DFT results

| compound | space group | functional | remark | bulk over shear modulus | longitudinal sound speed [km/s] | transverse sound speed [km/s] | mean sound speed [km/s] | Debye temperature [K] | minimum lattice thermal conductivity [W/(m K)] | measured |
|---|---|---|---|---|---|---|---|---|---|---|
| C₉H₉NO₄ | P-1 | r2SCAN+rVV10 | - | 2.29 | 3.57 | 1.88 | 2.10 | 299 | 0.94 | - |
| Sc₄Ni₂PdZn | R-3m | r2SCAN | metallic, and in good metals electrons carry most of the heat | 3.13 | 5.17 | 2.45 | 2.76 | 320 | 0.85 | - |
| Cr3S4-type Co₃Se₄ | - | r2SCAN | - | 1.67 | 4.66 | 2.68 | 2.98 | 346 | 0.85 | - |
| GdCoB₄ | Pbam | r2SCAN | metallic, and in good metals electrons carry most of the heat | 1.13 | 7.62 | 4.85 | 5.34 | 746 | 2.1 | - |
| GdVO₃ | Pc | r2SCAN+U | - | 2.12 | 5.51 | 2.96 | 3.31 | 430 | 1.2 | - |
| PbTi₂O₅ | Pmmn | r2SCAN | - | 1.49 | 4.23 | 2.52 | 2.79 | 347 | 0.90 | - |
| Pd₄PtAg | Fddd | r2SCAN | metallic, and in good metals electrons carry most of the heat | 3.11 | 4.43 | 2.10 | 2.36 | 283 | 0.78 | - |
| SrMg₃(CO₃)₄ | R32 | r2SCAN | - | 2.46 | 7.13 | 3.66 | 4.10 | 558 | 1.7 | - |
| Sr₂Rh₄ZnSn₃ | P-4m2 | r2SCAN | metallic, and in good metals electrons carry most of the heat | 3.30 | 4.24 | 1.97 | 2.22 | 238 | 0.59 | - |
| CrSeS | P6₃mc | r2SCAN+rVV10 | - | 1.71 | 3.84 | 2.20 | 2.45 | 275 | 0.65 | - |
| LaPdIn | P-62m | r2SCAN | metallic, and in good metals electrons carry most of the heat | 3.35 | 3.68 | 1.70 | 1.92 | 197 | 0.47 | Debye temperature 195 K (hexagonal ZrNiAl-type, ceramic, calorimetric, low-temperature specific heat) |
| CoNi₂PdN | P4/mmm | r2SCAN | metallic, and in good metals electrons carry most of the heat | 2.72 | 5.97 | 2.96 | 3.32 | 448 | 1.4 | - |
| MnFeNi4 | C2/m | r2SCAN | metallic, and in good metals electrons carry most of the heat | 2.36 | 5.82 | 3.03 | 3.39 | 450 | 1.3 | - |
| Au₂BiSb₂ | R-3m | r2SCAN+rVV10 | metallic, and in good metals electrons carry most of the heat | 10.4 | 2.86 | 0.83 | 0.95 | 94 | 0.28 | - |
| V₂Pd₉Zn | P4/mmm | r2SCAN | metallic, and in good metals electrons carry most of the heat | 2.68 | 5.00 | 2.50 | 2.80 | 342 | 0.93 | - |
| Ba₇Fe₇F₃₄ | C2/m | r2SCAN+U | - | 2.28 | 4.47 | 2.35 | 2.63 | 316 | 0.83 | - |